Computed values

r²SCAN run on CaTiO3 in Cmcm finished: energy above hull = 12 meV/atom, cohesive energy = 6.49 eV/atom, density = 4.04 g/cm³ [measured: CaTiO3 (orthorhombic, Pnma): density = 4.1 g/cm³]
r2SCAN+U run on Sr5FeMo4O15 in P1 finished: mean electron effective mass = 2.70 electron masses
r²SCAN run on rhombohedral Cm₆TeO₁₂ in R3̄ finished: mean Bader basin volume (Cm) = 17.5 Å³, mean Bader basin volume (Te) = 9.0 Å³, mean Bader basin volume (O) = 14.2 Å³
r2SCAN shifted to the HSE06 gap run on La2HAsO in I-4m2 finished: calculated onset above band gap = 0.27 eV, onset of direct absorption at 10 per μm = 1.95 eV, direct absorption at 589 nm = 15 per μm, efficiency of an ideal solar cell 0.5 μm thick by direct absorption = 10.6 %
r²SCAN run on tetragonal LaNaOSe in P4/nmm finished: formation energy = -2.55 eV per atom
PBEsol run on ceria (CeO₂), +1% isotropic strain within the (111) plane (remark: without LO-TO splitting) finished: highest zone-center phonon frequency = 430 cm⁻¹ [measured: unstrained CeO2 (cubic fluorite, Fm-3m): highest zone-centre phonon = 464 cm⁻¹ (ceramic, 300 K, Raman scattering)]
revPBE0 run on Yb2H3Br in P-3m1 (remark: 4f levels left out) finished: calculated smallest direct gap = 3.774 eV
r²SCAN run on cubic N₃OY₄ in Pm3̄m (remark: metallic, and in good metals electrons carry most of the heat) finished: bulk over shear modulus = 1.36, longitudinal sound speed = 7.52 km/s, transverse sound speed = 4.58 km/s, mean sound speed = 5.06 km/s, Debye temperature = 619 K, minimum lattice thermal conductivity = 1.6 W/(m K)